First-principles data

Cr2TiSe6 in C2/m by r2SCAN+rVV10 → exfoliation energy 21.5 meV/Å², exfoliation energy 75 meV/atom, exfoliation energy from a better stacking 25.3 meV/Å², layer states at Fermi level 0.42 per eV per atom, layer work function 6.04 eV
Ruddlesden-Popper distrontium titanate by GGA-PBE → formation energy -3.05 eV/atom; vs observed: formation enthalpy = -2309.2 kJ/mol (298 K)
GaBi (gallium bismide) in C2/m by r2SCAN+rVV10 → unscreened plasma energy of free electrons 8.93 eV, least unscreened plasma energy over polarisations 6.11 eV, lowest plasmon 13.91 eV, plasmonic quality −ε1/ε2 at 633 nm 1.5, sunlight absorbed by an opaque piece 17 %, daylight through a 10 nm film 16 %
Au3In3Sb in R-3 by r²SCAN → absorption of a small sphere in water (400 to 700 nm) 12 μm²/μm³, absorption of a small sphere in water (700 to 1350 nm) 2.1 μm²/μm³
Hf3In in Pm-3m by r²SCAN → field gradient Vzz (Hf) -14.9 ×10²¹ V/m², field gradient's asymmetry (Hf) 0.00, quadrupole coupling size (Hf) 1215 MHz, highest NQR line (Hf) 260 MHz, field gradient Vzz (In) 0.00 ×10²¹ V/m²
La2Mo2O9 (lanthanum dimolybdate) in P1, Cl in an interstitial position by r2SCAN, against HSE06's band edges → defect's donor level, below the conduction-band bottom 2.50 eV, defect's acceptor level, above the valence-band top 1.65 eV, defect's deepest level, from the nearer band edge 1.65 eV
Cu2HgGeS4(001)/CaGeN2(001) by r2SCAN+rVV10 with HSE06 band edges → valence offset (film less substrate) 0.82 eV, conduction offset (film less substrate) -2.10 eV
In4Ga2P3As3 in P3m1 by r²SCAN (remark: without LO-TO splitting) → highest zone-center phonon frequency 364 cm-1
Mg2GeO4 in Fd-3m by r²SCAN → band gap's slope at 300 K (by vibrations at a fixed lattice) -0.61 meV/K, band gap's zero point shift (by vibrations at a fixed lattice) -539 meV, band gap's shift at 300 K (by vibrations at a fixed lattice) -623 meV
ScNi2Cu4 in I4/mmm, substitutional Lu on the Sc site, 1/4 substitution by r²SCAN → substitution energy -0.12 eV
B8 magnesium telluride, (11-20) surface plane by r2SCAN+rVV10 → surface energy 0.58 J/m2
shandite-type Co3Sn2S2 by B3LYP → net magnetic moment 0.43 μB/atom; vs observed: saturation moment per atom = 0.1286 μB (single crystal, 2 K, SQUID magnetometry)
PbMnWO6 in P312, using the BaMnWO6 cell parameters by r²SCAN → mean distance to the nearest neighbour 1.999 Å, mean distance from the Pb site to its 6 nearest neighbours 2.654 Å
C13H16O2 in C2 by r2SCAN+rVV10 → mean Bader charge (C) 0.10 e, mean Bader charge (H) 0.07 e, mean Bader charge (O) -1.20 e
CsPbPuS3 in P2_1/m by r2SCAN+rVV10 → energy above hull 54 meV/atom, cohesive energy 4.28 eV/atom, density 6.14 g/cm³, formation energy with spin-orbit coupling -1.428 eV/atom
Rb2PbU3O12 in R-3m by r²SCAN → hole mass (in the ab plane) 6.1 m_e, hole mass (along c) 1.1 m_e
Sr3Ta6Si4O26 in P-62m by r²SCAN → highest polar longitudinal frequency 1199 cm-1
CaY4Au5 in P4/mmm by r²SCAN → resistivity times mean free path along worst axis 18.5 ×10⁻¹⁶ Ω m²
Rh2P(111) grown on SrGa2Te4(010) by r2SCAN+rVV10 → shortest distance across 2.74 Å, interface dipole 1.38 eV
Ba3SbO in Pm-3m by r2SCAN+rVV10 → nearest neighbours (Ba–O) 2.69 Å, nearest neighbours (Ba–Sb) 3.80 Å
Sr2Nb2O7(010) grown on CuInSe2(110) by r2SCAN+rVV10 → work of separation 0.702 J/m², shortest distance across 2.12 Å, interface dipole -1.37 eV
Ca3Ir(CN)3 in P6_3/m, (11-20) surface plane, terminated by N (out of CN), with Ca (out of CaC), N, C (out of CaC), Ca, C (out of CN) and CaN beneath, from the bulk band edges by r²SCAN → surface electron affinity 2.42 eV
BaPt2Sb2 in I4/mmm by GGA-PBEsol → lowest optical phonon at the zone centre (negative if imaginary) -61.95 cm⁻¹
BiRuTe in P2_1/c by r²SCAN → bulk over shear modulus 1.54, longitudinal sound speed 4.40 km/s, transverse sound speed 2.60 km/s, mean sound speed 2.88 km/s, Debye temperature 298 K, minimum lattice thermal conductivity 0.65 W/(m K)
Ba4SrO5 in I4/m by r²SCAN → rms displacement along one axis at 0 K (Ba) 0.039 Å, rms displacement along one axis at 0 K (Sr) 0.043 Å, rms displacement along one axis at 0 K (O) 0.071 Å
Rb2LiCaI5 in Cmc2_1 by r2SCAN+rVV10 → formation energy -1.70 eV/atom
VTiSiC3 in P3m1 by MACE-MPA-0 (machine-learned potential) → lowest optical phonon at the zone centre (negative if imaginary) 77.14 cm⁻¹
MgFeGe2O6 in C2/c by r2SCAN+U → distance to the next valence band of its spin 0.20 eV
Sn2PbGeSe8 in P2/m by rVV10 (remark: without LO-TO splitting) → highest zone-center phonon frequency 182 cm-1
TiGe2/AlGaAs2(001) interface by r2SCAN with HSE06 band edges (remark: this method failed a lab check: a barrier's change between two contacts on one III–V crystal; this method failed a lab check: a barrier's change between two nitrides or other such compounds on Si or Ge) → electron barrier 0.813 eV, hole barrier 0.926 eV
Ag2CuRhF6 in P2_1/c by r²SCAN → mean electron effective mass 0.50 m_e
Hg3BeTe4 in P-43m by r²SCAN → electron-phonon coupling λ with 0.05 holes per atom in r2SCAN 0.284, logarithmic mean energy of the phonons that couple with 0.05 holes per atom in r2SCAN 6.7 meV, superconducting temperature by anisotropic theory with 0.05 holes per atom in r2SCAN 0.0 K, superconducting temperature with 0.05 holes per atom in r2SCAN 0.0 K